Within r2SCAN+rVV10, triclinic AgC2S2O6F6 [P-1] is found to have a frequency-pressure slope of the highest phonon mode of 2.5 cm-1/GPa, a −∂ln ν/∂ln V for the topmost phonon mode of 0.03, a minimum of −∂ln ωi/∂ln V over modes with ωi ≥ 50 cm-1 of -0.02 and a B0 of 17 GPa.
Within r2SCAN+rVV10, tetragonal Ba3Hf2Se7 [I4/mmm] is found to have a frequency-pressure slope of the highest phonon mode of 5.3 cm-1/GPa, a −∂ln ν/∂ln V for the topmost phonon mode of 1.34, a minimum of −∂ln ωi/∂ln V over modes with ωi ≥ 50 cm-1 of 0.8 and a B0 of 58 GPa.
tetragonal AgPb4O4Cl [P4/n] was studied in r2SCAN+rVV10, where its frequency-pressure slope of the highest phonon mode equals 5.2 cm-1/GPa, its −∂ln ν/∂ln V for the topmost phonon mode equals 0.22, its minimum of −∂ln ωi/∂ln V over modes with ωi ≥ 50 cm-1 equals -0.2 and its B0 equals 24 GPa.
Experiment gives B4C (R-3m) a bulk modulus of 243 GPa (rhombohedral boron carbide, single crystal, single-crystal synchrotron XRD in diamond anvil cell to 74 GPa). rhombohedral B4C was studied in r²SCAN, where its frequency-pressure slope of the highest phonon mode equals 4.2 cm-1/GPa, its −∂ln ν/∂ln V for the topmost phonon mode equals 0.57, its minimum of −∂ln ωi/∂ln V over modes with ωi ≥ 50 cm-1 equals -0.03 and its B0 equals 234 GPa.
Within r²SCAN, lithium niobate-type ZnGeO3 is found to have a frequency-pressure slope of the highest phonon mode of 5.8 cm-1/GPa, a −∂ln ν/∂ln V for the topmost phonon mode of 1.73, a minimum of −∂ln ωi/∂ln V over modes with ωi ≥ 50 cm-1 of 0.2 and a B0 of 223 GPa.
hexagonal Ni3N was studied in r²SCAN, where its frequency-pressure slope of the highest phonon mode equals 3.5 cm-1/GPa, its −∂ln ν/∂ln V for the topmost phonon mode equals 1.25, its minimum of −∂ln ωi/∂ln V over modes with ωi ≥ 50 cm-1 equals 0.19 and its B0 equals 222 GPa.
Within r2SCAN+rVV10, orthorhombic BaAg2SnSe4 [I222] is found to have a frequency-pressure slope of the highest phonon mode of 5.0 cm-1/GPa, a −∂ln ν/∂ln V for the topmost phonon mode of 0.72, a minimum of −∂ln ωi/∂ln V over modes with ωi ≥ 50 cm-1 of -0.19 and a B0 of 34 GPa.
Within r²SCAN, orthorhombic Ba2Sc2O5 [Pbam] is found to have a frequency-pressure slope of the highest phonon mode of 5.4 cm-1/GPa, a −∂ln ν/∂ln V for the topmost phonon mode of 0.81, a minimum of −∂ln ωi/∂ln V over modes with ωi ≥ 50 cm-1 of -0.1 and a B0 of 108 GPa.
orthorhombic YMnGe [Pnma] was studied in r²SCAN, where its frequency-pressure slope of the highest phonon mode equals 4.5 cm-1/GPa, its −∂ln ν/∂ln V for the topmost phonon mode equals 1.61, its minimum of −∂ln ωi/∂ln V over modes with ωi ≥ 50 cm-1 equals 0.6 and its B0 equals 82 GPa.
Within r²SCAN, orthorhombic MnFeP [Pnma] is found to have a frequency-pressure slope of the highest phonon mode of 3.9 cm-1/GPa, a −∂ln ν/∂ln V for the topmost phonon mode of 1.63, a minimum of −∂ln ωi/∂ln V over modes with ωi ≥ 50 cm-1 of 0.76 and a B0 of 181 GPa.
Within r2SCAN+rVV10, monoclinic Pr2BC [C2/m] (remark: In frozen waves, with the same functional and other k-points, the mode nearest to the one at 300 cm⁻¹ lies at 313, so that frequency is doubtful) is found to have a frequency-pressure slope of the highest phonon mode of 8.2 cm-1/GPa, a −∂ln ν/∂ln V for the topmost phonon mode of 0.32, a minimum of −∂ln ωi/∂ln V over modes with ωi ≥ 50 cm-1 of 0.27 and a B0 of 45 GPa.